Formula & Space group & System & Functional & Remark & Result & experiment \\
\hline
AlB2-type HfB2 & - & - & DFT (PBEsol) & - & bulk elastic modulus 266 GPa & bulk modulus 282 GPa (powder, radial X-ray diffraction under pressure) \\
WS4 & C2 & - & r2SCAN+D4, averaged at 300 K & - & ⟨mh*⟩ 1.67 m_e & - \\
elpasolite Cs2AgBiCl6 & - & - & r2SCANh & - & ΔHf -1.60 eV atom⁻¹ & - \\
EuRuAl2 & Cmcm & - & DFT (PBE) & - & ΔHf -0.44 eV atom⁻¹ & - \\
D022 TiAl3 & - & - & DFT (PBEsol) & - & atomic volume 15.5 Å³/atom & - \\
rock salt CaSe & Fm-3m & under biaxial strain of -1% in the (001) plane & DFT (PBEsol) & without LO-TO splitting & top zone-centre optical mode 195 cm^-1 & unstrained CaSe (Fm-3m): highest zone-centre phonon 168 cm⁻¹ (single crystal, infrared reflection) \\
CuAu-type NaBi & - & - & PET-OMAD-S (machine-learned potential) & - & G_Hill 15.08 GPa; VRH Young's modulus 38.77 GPa; elastic constant C11 77.74 GPa; elastic constant C12 8.90 GPa; elastic constant C13 15.39 GPa; elastic constant C33 43.09 GPa & - \\
GeBi2Se2Te2 & R3m & sheet, 1 layer & DFT-LDA & - & cleavage energy 0.31 J/m^2 & - \\
NbP & Cmcm & - & r2SCAN meta-GGA & - & electronic density of states near the Fermi level (within about 0.2 eV) 0.483 states/eV per atom; ⟨vF⟩ 4.809 10⁵ m/s; unscreened plasma energy averaged over polarisation directions 4.831 eV; (ρλ)_avg over directions 12.01 10⁻¹⁶ Ω m² & - \\
compound NiSi2 (C1) with silicon richness equal to 0.7 & - & - & Quantum ESPRESSO (PBE, unrelaxed) & - & dominant facet fraction 70.0 %; ⟨Φ⟩ 4.63 eV; workfunction spread 187 meV & - \\
Na4SnTe4 & P-421c & - & DFT (PBE) & - & calculated minimum direct band gap 0.91 eV & - \\
Ag5Fe3Ga2S10 & Pm & - & r2SCAN meta-GGA & - & ρ_calc 4.59 g/cc; decomposition energy (negative if stable) 21 meV per atom; atomization energy per atom 3.68 eV atom⁻¹ & - \\
cinnabar-type HgSe & P3221 & - & r2SCAN+D4 & - & lowest Γ-point optical vibrational wavenumber 30 cm^-1; highest phonon frequency at Γ with the non-analytical term correction 235 cm^-1 & - \\
Be & P63/mmc & under 1.5 GPa pressure & DFT (PBE) & - & calculated band gap Eg 0.00 eV & Be (P63/mmc) at ambient pressure: band gap 0 eV (a metal, no gap) \\
LiMoO2(PO4) & P1 & - & r2SCAN meta-GGA & - & ρ_calc 3.18 g/cc; decomposition energy (negative if stable) 38 meV per atom; atomization energy per atom 5.33 eV atom⁻¹ & - \\
InAl2N3 & Cmc21 & - & HSE06 hybrid DFT & - & calculated band gap Eg 3.55 eV & - \\
Hf2TaTe2 & I4/mmm & - & r2SCAN+rVV10, from the Fermi surface & - & average plasma frequency ωp 3.58 eV & - \\
Ba2Fe2O5 & Pbam & - & r2SCAN+U & - & maximum on-site magnetic moment 3.73 μ_B; spontaneous magnetization 0.00 T; energy of the lowest non-ferromagnetic order relative to the ferromagnetic state -261 meV per magnetic atom & BaFeO2.5 (monoclinic vacancy-ordered perovskite, P21/c): ordered moment 4.2 μB (for Fe, 300 K, neutron powder diffraction) \\
Lu2Mn2Se5 & C2/m & - & r2SCAN+rVV10 & - & ρ_calc 6.18 g/cc; decomposition energy (negative if stable) 42 meV per atom; atomization energy per atom 4.83 eV atom⁻¹ & - \\
LaIrSi3 & I4mm & under biaxial strain of +2% in the (001) plane & DFT (PBEsol) & - & perpendicular strain ε⊥ along the (001) normal -1.542 % & - \\
RuO2 & P42/mnm & under 3 GPa pressure & DFT (PBEsol) & - & intrinsic resistivity at 300 K 38.4 micro-ohm cm & RuO2 (P42/mnm) at ambient pressure: resistivity 35.2 μΩ cm (295 K) \\
CaB2O4 & Pbcn & compare: structure & RPBE & - & volume calculated with the RPBE functional 12.02 Å³/atom; RPBE formation energy -2.574 eV atom⁻¹ & volume 10.98 Å³/atom (diffraction), formation enthalpy -2022.1 kJ/mol (298 K) \\
La2Si2O7 & P21/m & under biaxial strain of +1.5% in the (001) plane & r2SCAN+D3(BJ)-ATM & - & static dielectric constant 11.0 & - \\
NbW2 & P-3m1 & - & PET-OMAD-S (machine-learned potential) & without LO-TO splitting & top zone-centre optical mode 221 cm^-1 & - \\